PBEsol run on Hg4TeS3 in P-43m finished: α_V/3 (300 K) = 3.148 10⁻⁶/K, Grüneisen γ(300 K) = 0.358, constant-pressure heat capacity at 300 K = 190.72 J/(mol K), S(298.15 K) = 374.40 J/(mol K)
PET-OMAD-S (machine-learned potential) run on zinc-blende GeC finished: α_V/3 (300 K) = 3.664 10⁻⁶/K, Grüneisen γ(300 K) = 0.843, constant-pressure heat capacity at 300 K = 33.28 J/(mol K), S(298.15 K) = 29.28 J/(mol K)
PBEsol run on Cu3Au-type Pt₃Sn finished: α_V/3 (300 K) = 11.56 10⁻⁶/K, Grüneisen γ(300 K) = 3.169, constant-pressure heat capacity at 300 K = 101.24 J/(mol K), S(298.15 K) = 173.80 J/(mol K)
PBEsol run on rock-salt BaS finished: α_V/3 (300 K) = 12.89 10⁻⁶/K, Grüneisen γ(300 K) = 1.442, constant-pressure heat capacity at 300 K = 48.86 J/(mol K), S(298.15 K) = 78.66 J/(mol K); vs measured: linear thermal expansion coefficient 12 10⁻⁶/K (cubic, 298 to 1273 K), heat capacity 49.4 J/(mol K) (298.15 K, evaluated compilation), standard entropy 18.7 cal/(mol K) (298.15 K, low-temperature calorimetry)
PET-OMAD-S (machine-learned potential) run on tetragonal YScNi₂Bi₂ in P4̄m2 finished: α_V/3 (300 K) = 11.93 10⁻⁶/K, Grüneisen γ(300 K) = 1.651, constant-pressure heat capacity at 300 K = 145.56 J/(mol K), S(298.15 K) = 216.72 J/(mol K)
PET-OMAD-S (machine-learned potential) run on MgCd in Pmma finished: α_V/3 (300 K) = 24.85 10⁻⁶/K, Grüneisen γ(300 K) = 1.897, constant-pressure heat capacity at 300 K = 49.92 J/(mol K), S(298.15 K) = 80.24 J/(mol K); vs measured: heat capacity 12.35 cal/(mol K) for MgCd (298 K)
LDA run on B2 LaTl finished: α_V/3 (300 K) = 12.15 10⁻⁶/K, Grüneisen γ(300 K) = 1.524, constant-pressure heat capacity at 300 K = 51.28 J/(mol K), S(298.15 K) = 110.32 J/(mol K)
PBEsol run on In3GaSb4 in P-43m finished: α_V/3 (300 K) = 5.751 10⁻⁶/K, Grüneisen γ(300 K) = 0.634, constant-pressure heat capacity at 300 K = 193.44 J/(mol K), S(298.15 K) = 344.80 J/(mol K)
PBEsol run on fcc Cu finished: α_V/3 (300 K) = 14.08 10⁻⁶/K, Grüneisen γ(300 K) = 2.011, constant-pressure heat capacity at 300 K = 24.25 J/(mol K), S(298.15 K) = 31.43 J/(mol K); vs measured: linear thermal expansion coefficient 16.5 10⁻⁶/K (298 K, CRC Handbook value), Grüneisen parameter 1.98 (298 K, from thermodynamic data), heat capacity 24.5 J/(mol K) (fcc, 293 K), standard entropy 33.15 J/(mol K) (298.15 K)
PET-OMAD-S (machine-learned potential) run on orthorhombic ZrNi₂Si₂ in Fmmm finished: α_V/3 (300 K) = 10.98 10⁻⁶/K, Grüneisen γ(300 K) = 2.022, constant-pressure heat capacity at 300 K = 111.15 J/(mol K), S(298.15 K) = 125.35 J/(mol K)
PBE run on cubic ZnSe, under an applied pressure of 1 GPa finished: α_V/3 (300 K) = 7.622 10⁻⁶/K, Grüneisen γ(300 K) = 0.827, constant-pressure heat capacity at 300 K = 47.72 J/(mol K), S(298.15 K) = 73.72 J/(mol K); vs measured: ZnSe (F-43m) at ambient pressure: linear thermal expansion coefficient 7 10⁻⁶/K (300 K), Grüneisen parameter 0.75 (high-temperature value, thermal expansion), heat capacity 49 J/(mol K) (300 K), standard entropy 16.8 cal/(mol K) (298 K)
PBEsol run on Zr3NbC4 in Pm-3m finished: α_V/3 (300 K) = 6.136 10⁻⁶/K, Grüneisen γ(300 K) = 1.843, constant-pressure heat capacity at 300 K = 152.72 J/(mol K), S(298.15 K) = 136.40 J/(mol K)
PBEsol run on rock-salt BaO in Fm3̄m finished: α_V/3 (300 K) = 15.10 10⁻⁶/K, Grüneisen γ(300 K) = 1.903, constant-pressure heat capacity at 300 K = 48.18 J/(mol K), S(298.15 K) = 71.98 J/(mol K); vs measured: linear thermal expansion coefficient 17.8 10⁻⁶/K (cubic), Grüneisen parameter 1.56, heat capacity 47.78 J/(mol K), standard entropy 72 J/(mol K) (298.15 K)
PET-OMAD-S (machine-learned potential) run on cubic C in Fd3̄m finished: α_V/3 (300 K) = 1.258 10⁻⁶/K, Grüneisen γ(300 K) = 0.827, constant-pressure heat capacity at 300 K = 6.557 J/(mol K), S(298.15 K) = 2.480 J/(mol K); vs measured: linear thermal expansion coefficient 1 10⁻⁶/K (293 K, selected literature value), Grüneisen parameter 1.1 (diamond, derived from expansion, compressibility and heat capacity), heat capacity 6.1 J/(mol K) (diamond, 298 K, CVD-grown), standard entropy 2.4 J/(mol K) (diamond, 298 K)
PET-OMAD-S (machine-learned potential) run on CsCl-type TiRu finished: α_V/3 (300 K) = 7.682 10⁻⁶/K, Grüneisen γ(300 K) = 1.770, constant-pressure heat capacity at 300 K = 46.16 J/(mol K), S(298.15 K) = 53.32 J/(mol K)
PBEsol run on Al2SbAs in P-4m2 finished: α_V/3 (300 K) = 4.072 10⁻⁶/K, Grüneisen γ(300 K) = 0.525, constant-pressure heat capacity at 300 K = 90.12 J/(mol K), S(298.15 K) = 122.64 J/(mol K)
PET-OMAD-S (machine-learned potential) run on zinc-blende ZnS in F4̄3m, under an applied pressure of 2.5 GPa finished: α_V/3 (300 K) = 5.079 10⁻⁶/K, Grüneisen γ(300 K) = 0.667, constant-pressure heat capacity at 300 K = 44.76 J/(mol K), S(298.15 K) = 58.00 J/(mol K); vs measured: ZnS (cubic, F-43m) at ambient pressure: linear thermal expansion coefficient 6.7 10⁻⁶/K, heat capacity 45.8 J/(mol K) (300 K); ZnS (sphalerite, F-43m) at ambient pressure: standard entropy 57.74 J/(mol K) (298 K); ZnS (zincblende, F-43m) at ambient pressure: Grüneisen parameter -0.14 (low-temperature limit, from thermal expansion)
PET-OMAD-S (machine-learned potential) run on hcp Mg in P63/mmc finished: α_V/3 (300 K) = 25.44 10⁻⁶/K, Grüneisen γ(300 K) = 1.556, constant-pressure heat capacity at 300 K = 24.33 J/(mol K), S(298.15 K) = 31.42 J/(mol K); vs measured: linear thermal expansion coefficient 24.8 10⁻⁶/K (polycrystal, 298 K, CRC Handbook value), Grüneisen parameter 1.55 (hcp, 293 K), heat capacity 24.8 J/(mol K) (hexagonal, 298 K), standard entropy 32.7 J/(mol K) (298.15 K, evaluated compilation)
PBEsol run on cubic Cu₃Rh in Pm3̄m finished: α_V/3 (300 K) = 11.77 10⁻⁶/K, Grüneisen γ(300 K) = 2.062, constant-pressure heat capacity at 300 K = 97.96 J/(mol K), S(298.15 K) = 128.48 J/(mol K)
PET-OMAD-S (machine-learned potential) run on tetragonal ordered Hf₀.₅Ti₀.₅NiSn in P4̄m2 finished: α_V/3 (300 K) = 9.669 10⁻⁶/K, Grüneisen γ(300 K) = 1.667, constant-pressure heat capacity at 300 K = 71.16 J/(mol K), S(298.15 K) = 94.98 J/(mol K)
PET-OMAD-S (machine-learned potential) run on cubic ordered Cs₀.₂₅K₀.₇₅Br in Pm3̄m finished: α_V/3 (300 K) = 42.69 10⁻⁶/K, Grüneisen γ(300 K) = 1.659, constant-pressure heat capacity at 300 K = 52.46 J/(mol K), S(298.15 K) = 106.54 J/(mol K)
PET-OMAD-S (machine-learned potential) run on monoclinic ordered Sr₀.₅Ca₀.₅Cd₂P₂ in C2/m finished: α_V/3 (300 K) = 14.89 10⁻⁶/K, Grüneisen γ(300 K) = 1.439, constant-pressure heat capacity at 300 K = 119.75 J/(mol K), S(298.15 K) = 180.15 J/(mol K)